Crystal  Symmetry  System  Method  Remark  Result  lab value
LaRh2GaGe  I4mm  -  r2SCAN  -  colour CIELAB (L*) 73; colour CIELAB (a*) 2; colour CIELAB (b*) -3; colour CIELAB (C*) 4  -
orthorhombic PdAu2Zn8  Imm2, No. 44  -  r2SCAN  -  plasma frequency 6.44 eV; rms Fermi velocity 9.72 ×10⁵ m/s; resistivity times mean free path 12.2 ×10⁻¹⁶ Ω m²; lowest plasma frequency 5.24 eV; highest plasma frequency 7.58 eV; resistivity times mean free path along best axis 9.58 ×10⁻¹⁶ Ω m²  -
monoclinic NiHfSe4  P2/m, No. 10  -  r2SCAN+rVV10  -  net magnetic moment 0.04 μB/atom  -
melt-quenched amorphous O71.43Ta28.57  -  substitutional P on the Ta site, mean of the individual site values  HSE06  this method failed its lab check; a learned potential made the glass; the carrier often lies away from the defect  transition level above valence band (+1/0) 1.00 eV; transition level below conduction band (+1/0) 3.88 eV; transition level above valence band (0/-1) 4.63 eV; transition level below conduction band (0/-1) 0.25 eV; transition level above valence band (-1/-2) 3.83 eV; transition level below conduction band (-1/-2) 1.06 eV  -
triclinic CoGaHfS5  P-1, No. 2  -  r2SCAN+rVV10  -  net magnetic moment 0.00 μB/atom  -
monoclinic V2FeRuSb2  Pm, No. 6  -  r2SCAN  -  elastic constant (C44) 61.1 GPa; elastic constant (C55) 61.2 GPa; elastic constant (C66) 49.6 GPa; elastic constant (C15) 14.8 GPa; elastic constant (C25) -9.3 GPa; elastic constant (C35) 2.1 GPa  -
orthorhombic Mn6Co5Ni  Immm, No. 71  -  r2SCAN with spin–orbit coupling  -  orbital moments (spins along c, Ni) 0.040 μB; orbital moments (spins along a, Ni) 0.040 μB  -
Pm-3m K3OI(100) on Fm-3m ZrO2(110)  -  -  r2SCAN+rVV10  -  work of separation 1.67 J/m²; shortest distance across 2.05 Å; interface dipole -3.04 eV  -
tetragonal Y2RhIr3Ga4  P-4m2, No. 115  -  r2SCAN  -  elastic constant (C11) 199 GPa; elastic constant (C12) 110 GPa; elastic constant (C13) 136 GPa; elastic constant (C33) 204 GPa; elastic constant (C44) 24.0 GPa; elastic constant (C66) 39.2 GPa  -
hexagonal Zr3PdNiCuAl3  P-6, No. 174  -0.75% equibiaxial strain in (11-20)  HSEsol+SOC  -  density of states within about 0.2 eV of the Fermi level 0.412 states/eV per atom  -
trigonal Sc3HfN(10-14)  P-3m1, No. 164  -  r2SCAN  -  work function 3.50 eV  -
GaP(110) with a MoP(10-10) overlayer  -  -  r2SCAN+rVV10  this method failed a lab check: work of separation  work of separation 1.12 J/m²  -
CdCl2-type NiI2  R-3m  -  r2SCAN  -  lattice constant c 20.621 Å  a = 3.934, c = 19.809 Å (single crystal, single-crystal X-ray diffraction)
monoclinic MoTlOCl4  C2, No. 5  -1.5% equibiaxial strain in (100)  rVV10  -  calculated band gap 0.33 eV  -
tetragonal MgNb4Ir5  P4/mmm, No. 123  -  r2SCAN  -  states at Fermi level with spin-orbit coupling 0.76 per eV per atom; cohesive energy with spin-orbit coupling 6.46 eV/atom  -
tetragonal HfBi  P4/nmm, No. 129  -  r2SCAN+D4  -  net magnetic moment 0.00 μB/atom  -
monoclinic Li2Ba2ThSe5  C2/m, No. 12  -  r2SCAN+rVV10  -  elastic constant (C46) 4.8 GPa  -
CsPdO6I  P312  neutral Cs interstitial, 27-atom cell  r2SCAN  -  largest shift of a host atom 0.575 Å  -
U2OsC2  I4/mmm  -  r2SCAN  -  calculated band gap 0.00 eV  -
tetragonal Ta2AuZn  P4/mmm, No. 123  -  HSEsol  -  lowest optical phonon at the zone centre (negative if imaginary) 95.06 cm⁻¹  -
monoclinic Na2ScPS4  P2/m, No. 10  -  PBEsol  -  formation energy -1.14 eV/atom  -
BaCrSe2F  P21/m  -  r2SCAN  -  bulk over shear modulus 1.96; longitudinal sound speed 4.19 km/s; transverse sound speed 2.31 km/s; mean sound speed 2.57 km/s; Debye temperature 269 K; minimum lattice thermal conductivity 0.60 W/(m K)  -
TlAu3O6  C2/m  sheet, 2 layers  LDA  -  cleavage energy 0.61 J/m2  -
monoclinic CrMo2Te2Se4  Pc, No. 7  -  r2SCAN+rVV10  -  states at the Fermi level per eV per atom of its element (Cr 3d) 0.14; states at the Fermi level per eV per atom of its element (Mo 4d) 0.002; states at the Fermi level per eV per atom of its element (Te 5s) 0.002; states at the Fermi level per eV per atom of its element (Te 5p) 0.18; states at the Fermi level per eV per atom of its element (Se 4p) 0.00  -